First-principles data

Within HSE06, X2-Sc2SiO5 is found to have a κ_lat (a axis, 300 K, HSE06 BTE) of 3.49 W/mK, a b-axis lattice thermal conductivity at 300 K (HSE06, phonon BTE) of 2.85 W/mK, a phonon thermal conductivity along c at 300 K from Boltzmann transport calculations with the HSE06 hybrid functional of 3.08 W/mK, a MFP below which phonons contribute 50% of κ_lat at 300 K (HSE06, BTE) of 17.0 nm, a HSE06-BTE average κ_lat at 300 K with no isotope scattering of 3.09 W/mK and a four-phonon scattering fraction for heat-carrying phonons at 300 K (BTE, HSE06) of 12.8 %. When Sc2SiO5 (C2/c) is measured, the thermal conductivity is 7.5 W/(m K) (monoclinic C2/c, single crystal, 303 K, undoped) and the thermal conductivity is 2.41 W/(m K) (polycrystal, 295 K, hot disk).